Calculated properties

We ran r2SCAN meta-GGA on tetragonal Mn2Co4In5Ga [I4/mmm] and found that its computed bandgap energy is 0.0 eV.

When C14H14N2NiO5S2 [P-1] is calculated with r2SCAN+rVV10, the computed bandgap energy is 2.9 eV.

We ran HSE06 hybrid DFT on orthorhombic Y2ScIn2 [Immm] and found that its computed bandgap energy is 0.0 eV.

When rhombohedral Al2V2S5 [R3m] is calculated with HSE06 hybrid DFT, the computed bandgap energy is 1.8 eV.

When cubic CuPt2Se4 [Fd-3m] is calculated with r2SCAN meta-GGA, the computed bandgap energy is 0.0 eV.

We ran HSE06 hybrid DFT on monoclinic Mg4TaPN6 [Cm] and found that its computed bandgap energy is 3.9 eV.

We ran r2SCAN meta-GGA on Ca2Ag2Al [C2/m] and found that its computed bandgap energy is 0.0 eV.

When hexagonal SrAgSb [P-62m] is calculated with r2SCAN+rVV10, the computed bandgap energy is 0.0 eV.

We ran HSE06 hybrid DFT on monoclinic Pb3MoO6 [C2/m] (same cell size and shape as Ca3MoO6) and found that its computed bandgap energy is 0.7 eV.

We ran r2SCAN+rVV10 on tetragonal LaYAg2Sb4 [P4mm] and found that its computed bandgap energy is 0.0 eV.

When tetragonal MgCoCr4O8 [I-4m2] is calculated with HSE06 hybrid DFT, the computed bandgap energy is 4.4 eV.

When monoclinic CsTlV2O6 [C2/c] is calculated with HSE06 hybrid DFT, the computed bandgap energy is 3.9 eV.

We ran HSE06 hybrid DFT on tetragonal InHCl [I4/mmm] and found that its computed bandgap energy is 3.6 eV.

When PdCrO4 [Cmmm] (spins up-up-down) is calculated with r2SCAN meta-GGA, the computed bandgap energy is 0.0 eV.

We ran B3LYP on cubic Be2C [Fm-3m] and found that its computed bandgap energy is 2.7 eV.

When triclinic AlTaWO7 [P-1] is calculated with r2SCAN+rVV10, the computed bandgap energy is 3.1 eV.

We ran r2SCAN0 on monoclinic SnGeTe3 [P2_1/c] and found that its computed bandgap energy is 1.5 eV.

When rhombohedral KNaF2 [R-3m] is calculated with HSE06 hybrid DFT, the computed bandgap energy is 8.3 eV.

When a (100) slab of tetragonal Rh3Ga [I4/mmm] (thickness t = 7.7 Å) is calculated with DFT-LDA, the computed bandgap energy is 0.0 eV.

When orthorhombic Al3BAs3Sb [Amm2] ([001] axis strained uniaxially by -1%) is calculated with HSE06 hybrid DFT, the computed bandgap energy is 1.4 eV.

We ran DSH on tetragonal CuPN2 [I-42d] ([001] axis strained uniaxially by +1.6%) and found that its computed bandgap energy is 4.1 eV.

We ran HSE06 hybrid DFT on Fe2CrGe [I4/mmm] and found that its computed bandgap energy is 0.0 eV.

When rhombohedral Ti4Nb3 [R-3m] is calculated with HSE06 hybrid DFT, the computed bandgap energy is 0.0 eV.

In experiments on unstrained V2O5 (orthorhombic Pmmn), the optical gap is 2.11 eV (powder, 300 K, UV-vis diffuse reflectance). When α-V2O5 [Pmmn] (+1.5% shear strain between [001] and [010]) is calculated with HSE06 hybrid DFT (remark: doubtful: it relaxed to a cell whose proportions differ from the given one's by over 8%), the computed bandgap energy is 3.7 eV.

We ran GW (G₀W₀@r2SCAN) on orthorhombic MgSO4 [Pnma] and found that its computed bandgap energy is 9.8 eV.

When orthorhombic VW3O8 [Immm] ([001] axis strained uniaxially by -2.4%) is calculated with r2SCAN meta-GGA, the computed bandgap energy is 0.0 eV.

When tetragonal MgHgSi2As4 [I-4] is calculated with HSE06 hybrid DFT, the computed bandgap energy is 1.6 eV.

We ran B3PW91 on monoclinic AuS [C2/m] ((100)-plane biaxial strain: -1.5%) and found that its computed bandgap energy is 1.9 eV.

When BaHf(PO4)2 [C2/m] is calculated with HSE06 hybrid DFT, the computed bandgap energy is 6.9 eV.

We ran GW (G₀W₀@r2SCAN) on thiospinel CoRh2S4 [Fd-3m] and found that its computed bandgap energy is 0.6 eV.

We ran HSE06 hybrid DFT on trigonal NaCuMnTe2 [P3m1] and found that its computed bandgap energy is 1.8 eV.

We ran HSE06 hybrid DFT on tetragonal SrBe2P2 [I4/mmm] and found that its computed bandgap energy is 1.3 eV.